With PET-OMAD-S (machine-learned potential), we obtain for NaYS2 (R-3m) a lowest q = 0 optical phonon frequency ν_opt (minus sign if imaginary) of 125.5 cm^-1, an average linear CTE at 300 K of 23.62 ppm/K, a basal-plane linear expansion coefficient α_⊥ at 300 K of 10.40 ppm/K, a CTE ∥ c at 300 K of 50.05 ppm/K, a mean Gruneisen parameter ⟨γ⟩ (300 K) of 1.936 and a constant-pressure heat capacity at 300 K of 96.84 J/(mol K).

With PET-OMAD-S (machine-learned potential), we obtain for TaP (I41md) (at 2 GPa) a lowest q = 0 optical phonon frequency ν_opt (minus sign if imaginary) of 136.8 cm^-1, an average linear CTE at 300 K of 5.776 ppm/K, a mean Gruneisen parameter ⟨γ⟩ (300 K) of 1.541, a constant-pressure heat capacity at 300 K of 43.50 J/(mol K) and a S(298.15 K) of 49.50 J/(mol K).

With DFT (PBEsol), we obtain for zircon-type LuPO₄ (I4₁/amd) a lowest q = 0 optical phonon frequency ν_opt (minus sign if imaginary) of 112.5 cm^-1, an average linear CTE at 300 K of 4.527 ppm/K, a basal-plane linear expansion coefficient α_⊥ at 300 K of 4.162 ppm/K, a CTE ∥ c at 300 K of 5.257 ppm/K, a mean Gruneisen parameter ⟨γ⟩ (300 K) of 0.859 and a constant-pressure heat capacity at 300 K of 100.98 J/(mol K). Experiment gives LuPO4 (I41/amd) a linear thermal expansion coefficient of 6.44 10⁻⁶/K (zircon, 298 to 1273 K, average over axes, high-temperature XRD), a linear thermal expansion coefficient of 6 10⁻⁶/K (in the basal plane, 298 to 1273 K, high-temperature powder XRD), a linear thermal expansion coefficient of 7.2 10⁻⁶/K (along c, 298 to 1273 K, high-temperature powder XRD) and a heat capacity of 99.72 J/(mol K) (298.15 K, fit to adiabatic and drop calorimetry).

Calculations on ThCr2Si2-type LaCo₂Si₂ with PET-OMAD-S (machine-learned potential) yield a lowest q = 0 optical phonon frequency ν_opt (minus sign if imaginary) of 146.2 cm^-1, an average linear CTE at 300 K of 13.78 ppm/K, a mean Gruneisen parameter ⟨γ⟩ (300 K) of 2.148, a constant-pressure heat capacity at 300 K of 112.70 J/(mol K) and a S(298.15 K) of 128.50 J/(mol K).